- Mo3V in Fm-3m: HSE06 calculated energy band gap 0.00 eV
- ordered Mg0.5Zn0.5InF3 in Fm-3m: HSE06 minimum optical phonon frequency ω_min at the Γ point (imaginary modes negative) 51.07 cm^-1
- C4H8ClLiO2 in P212121: r²SCAN+rVV10 Bader volume averaged over Li sites 3.3 Å3, Bader volume averaged over H sites 6.4 Å3, Bader volume averaged over C sites 7.5 Å3, Bader volume averaged over O sites 13.7 Å3, Bader volume averaged over Cl sites 35.4 Å3
- V3ScRb2F12 in R-3m: r²SCAN+U calculated full band gap of the gapped spin channel 7.41 eV
- ScEuGe in I4/mmm: r2SCAN magnetic moment 0.00 μB/atom
- amorphous Si50Ta28Al22 oxide: HSE06 (remark: a learned potential made the glass) calculated gap with tail states 4.891 eV
- Ag8SiSe6 argyrodite in Pmn21: r2SCAN mean Bader effective charge QB of Ag 0.31 e, mean Bader effective charge QB of Si 2.21 e, mean Bader effective charge QB of Se -0.78 e
- AlB2N3 in I-4m2, +0.75% biaxial strain in the (110) plane: HSE06+BSE ground-state direct-exciton binding energy 0.315 eV, BSE refractive index at 589 nm 2.179
- K2NaCu2Br6 in C2/m: HSE06 calculated spin-resolved band gap (one channel) 4.30 eV
- ThGeSe in I4/mmm: r2SCAN Im ε_inter at ħω = 3 eV 14, Im ε_inter at ħω = 5 eV 13
- Mn2FeC6N6(10-10) in P-31m, terminated by 2 N, with Mn beneath, from the bulk band edges: HSE06 conduction band minimum below the vacuum level 2.05 eV
- TlLiS in P4/nmm, hydrogen interstitial (H(i)), in the growth that favours it most: r²SCAN+rVV10 with HSE06 band edges formation energy E_f of the defect with charge +1 for a Fermi level at the top of the valence band 0.12 eV, formation energy E_f of the defect with charge -1 for a Fermi level at the top of the valence band 2.93 eV
- Ca6Si2NF in Fm-3m: PBEsol strong optical absorption onset E_onset at 10 μm⁻¹ 0.944 eV, reflectivity at 589 nm 39.81 %, refractive index at 589 nm 3.550, extinction coefficient k at 589 nm 1.700, refractive index at 193 nm 0.758, extinction coefficient k at 193 nm 1.441
- single-layer WSe2 contacted by NbN(100): r²SCAN+rVV10 interlayer distance 2.96 Å, work function Φ of the contact 3.12 eV, E_vac(with sheet) − E_vac(without sheet) 0.722 eV
- Pt3BiO8 in P63mc: r2SCAN average on-site IFC (Bi) 202 N/m, average on-site IFC (Pt) 680 N/m, average on-site IFC (O) 231 N/m
- kalininite (Cr2ZnS4): PBE heat of formation -0.78 eV per atom
- Zr2USe6 in P-31m: r²SCAN+rVV10 distance between the nearest zirconium and selenium atoms 2.70 Å, distance between the nearest uranium and selenium atoms 2.81 Å
- MgSiO3 in C2/m: PET-OMAD-S+D3(BJ) (machine-learned potential) (remark: without LO-TO splitting) highest-frequency Γ mode without LO–TO splitting 1037 cm^-1; vs observed: MgSiO3 (R-3): highest zone-centre phonon = 802 cm⁻¹ (powder, 293 K, Raman spectroscopy)
- BiPtBa(0001) in P-6m2: r2SCAN electron work function 1.76 eV
- Pd6AgYO8 in Pm-3: r2SCAN fraction of incident sunlight absorbed by an opaque specimen 62 %, daylight transmittance of a 10 nm film 44 %, average interband contribution to Im(ε) in the 800–2500 nm range 9.9
- Ru5Fe2Si in Pbam: PBEsol (remark: not the ground state) average DOS within approximately ±0.4 eV of the Fermi level 1.020 states/eV per atom, near-EF spin polarization -6.87 %, shear modulus (VRH average) 133.2 GPa, Hill Young's modulus EH 343.4 GPa, maximum atom-resolved spin moment 1.939 Bohr magnetons, polycrystalline Poisson's ratio ν (Hill average) 0.289
- In3Ag2PtY3 in P-62m: r2SCAN real part of the dielectric function at 633 nm -1.6, absorptive part ε2 of the complex permittivity for 633 nm light 19
- Fm-3m Al(100) on R-3m KPrS2(10-14), fit 2: r²SCAN+rVV10 minimum distance across the interface d_min 2.42 Å, interfacial dipole energy 1.21 eV
- IrLiRb2I6 in P-3m1, at 2 GPa: HSE06 calculated Eg^dir 2.502 eV